Simulation summary

Q: What does DFT-PBEsol give for potassium gold phosphide (K2AuP) [Cmcm, no. 63]?
A: The lowest optical-branch frequency at the BZ center (negative for an imaginary mode) is 47.55 1/cm, the orientation-averaged linear thermal expansion coefficient αL(300 K) is 33.86 10⁻⁶/K, the heat-capacity-weighted average of the mode Grüneisen parameters at 300 K is 1.563, the isobaric heat capacity Cp at T = 300 K is 100.24 J/(mol K) and the absolute entropy at 298.15 K is 170.84 J/(mol K).

Q: What does PET-OMAD-S (machine-learned potential) give for wurtzite MgTe?
A: The lowest optical-branch frequency at the BZ center (negative for an imaginary mode) is 35.44 1/cm, the orientation-averaged linear thermal expansion coefficient αL(300 K) is 1.058 10⁻⁶/K, the linear thermal expansion coefficient perpendicular to the c axis at 300 K is 0.928 10⁻⁶/K, the linear thermal expansivity along c at 300 K is 1.317 10⁻⁶/K, the heat-capacity-weighted average of the mode Grüneisen parameters at 300 K is 0.098 and the isobaric heat capacity Cp at T = 300 K is 47.00 J/(mol K).

Q: What does PET-OMAD-S (machine-learned potential) give for hafnium titanium carbide (Hf2TiC3) [P-3m1, no. 164]?
A: The lowest optical-branch frequency at the BZ center (negative for an imaginary mode) is 115.5 1/cm, the orientation-averaged linear thermal expansion coefficient αL(300 K) is 6.904 10⁻⁶/K, the linear thermal expansion coefficient perpendicular to the c axis at 300 K is 5.903 10⁻⁶/K, the linear thermal expansivity along c at 300 K is 8.905 10⁻⁶/K, the heat-capacity-weighted average of the mode Grüneisen parameters at 300 K is 1.776 and the isobaric heat capacity Cp at T = 300 K is 112.32 J/(mol K).

Q: What does PET-OMAD-S (machine-learned potential) give for CuPt-type AlInP2?
A: The lowest optical-branch frequency at the BZ center (negative for an imaginary mode) is 69.11 1/cm, the orientation-averaged linear thermal expansion coefficient αL(300 K) is 3.739 10⁻⁶/K, the heat-capacity-weighted average of the mode Grüneisen parameters at 300 K is 0.517, the isobaric heat capacity Cp at T = 300 K is 87.24 J/(mol K) and the absolute entropy at 298.15 K is 107.64 J/(mol K).

Task: estimate the DFT-PBEsol result for cubic BaF2 [Fm-3m, no. 225] (at 12 GPa).
Answer: lowest optical-branch frequency at the BZ center (negative for an imaginary mode) 254.5 1/cm, orientation-averaged linear thermal expansion coefficient αL(300 K) 7.278 10⁻⁶/K, heat-capacity-weighted average of the mode Grüneisen parameters at 300 K 1.143, isobaric heat capacity Cp at T = 300 K 67.44 J/(mol K) and absolute entropy at 298.15 K 82.14 J/(mol K)
Measurements on BaF2 (Fm-3m) at ambient pressure find a Grüneisen parameter of 1.8, a heat capacity of 71.1 J/(mol K) (300.7 K) and a standard entropy of 96.4 J/(mol K) (298 K).

Q: What does DFT-PBEsol give for lead cadmium selenide (Pb3CdSe4) [R-3m, no. 166]?
A: The lowest optical-branch frequency at the BZ center (negative for an imaginary mode) is 41.15 1/cm, the orientation-averaged linear thermal expansion coefficient αL(300 K) is 18.69 10⁻⁶/K, the heat-capacity-weighted average of the mode Grüneisen parameters at 300 K is 2.138, the isobaric heat capacity Cp at T = 300 K is 203.28 J/(mol K) and the absolute entropy at 298.15 K is 392.88 J/(mol K).

Q: What does PET-OMAD-S (machine-learned potential) give for reidite (ZrSiO4)?
A: The lowest optical-branch frequency at the BZ center (negative for an imaginary mode) is 192.6 1/cm, the orientation-averaged linear thermal expansion coefficient αL(300 K) is 4.638 10⁻⁶/K, the heat-capacity-weighted average of the mode Grüneisen parameters at 300 K is 1.135, the isobaric heat capacity Cp at T = 300 K is 100.98 J/(mol K) and the absolute entropy at 298.15 K is 80.40 J/(mol K).
Experimentally, ZrSiO4 (phase not stated) has a Grüneisen parameter of 1.08 (298 K) and a heat capacity of 98.7 J/(mol K) (298 K). Experimentally, ZrSiO4 (zircon, I41/amd) has a linear thermal expansion coefficient of 4.1 10⁻⁶/K and a standard entropy of 84 J/(mol K) (298 K).

Q: What does PET-OMAD-S (machine-learned potential) give for marcasite-type RuP2 [Pnnm]?
A: The lowest optical-branch frequency at the BZ center (negative for an imaginary mode) is 165.2 1/cm, the orientation-averaged linear thermal expansion coefficient αL(300 K) is 4.785 10⁻⁶/K, the heat-capacity-weighted average of the mode Grüneisen parameters at 300 K is 1.037, the isobaric heat capacity Cp at T = 300 K is 62.97 J/(mol K) and the absolute entropy at 298.15 K is 60.39 J/(mol K).

Task: estimate the PET-OMAD-S (machine-learned potential) result for CrB-type ScSi [Cmcm].
Answer: lowest optical-branch frequency at the BZ center (negative for an imaginary mode) 189.9 1/cm, orientation-averaged linear thermal expansion coefficient αL(300 K) 9.282 10⁻⁶/K, heat-capacity-weighted average of the mode Grüneisen parameters at 300 K 1.390, isobaric heat capacity Cp at T = 300 K 44.12 J/(mol K) and absolute entropy at 298.15 K 45.50 J/(mol K)
As measured, it has a linear thermal expansion coefficient of 9.4 10⁻⁶/K (293 to 853 K).

Task: estimate the PET-OMAD-S (machine-learned potential) result for InBSb2 [P-4m2].
Answer: lowest optical-branch frequency at the BZ center (negative for an imaginary mode) 72.65 1/cm, orientation-averaged linear thermal expansion coefficient αL(300 K) 5.553 10⁻⁶/K, heat-capacity-weighted average of the mode Grüneisen parameters at 300 K 0.691, isobaric heat capacity Cp at T = 300 K 89.84 J/(mol K) and absolute entropy at 298.15 K 136.36 J/(mol K)

Q: What does DFT-PBEsol give for half-Heusler TiNiSn [F-43m]?
A: The lowest optical-branch frequency at the BZ center (negative for an imaginary mode) is 225.9 1/cm, the orientation-averaged linear thermal expansion coefficient αL(300 K) is 8.442 10⁻⁶/K, the heat-capacity-weighted average of the mode Grüneisen parameters at 300 K is 1.548, the isobaric heat capacity Cp at T = 300 K is 69.81 J/(mol K) and the absolute entropy at 298.15 K is 86.37 J/(mol K).
Measurements on it find a linear thermal expansion coefficient of 10.3 10⁻⁶/K (cubic half-Heusler, 295 K, temperature-dependent powder X-ray diffraction).

Q: What does DFT-PBEsol give for zircon-type LuAsO4?
A: The lowest optical-branch frequency at the BZ center (negative for an imaginary mode) is 85.59 1/cm, the orientation-averaged linear thermal expansion coefficient αL(300 K) is 3.832 10⁻⁶/K, the heat-capacity-weighted average of the mode Grüneisen parameters at 300 K is 0.670, the isobaric heat capacity Cp at T = 300 K is 111.96 J/(mol K) and the absolute entropy at 298.15 K is 120.66 J/(mol K).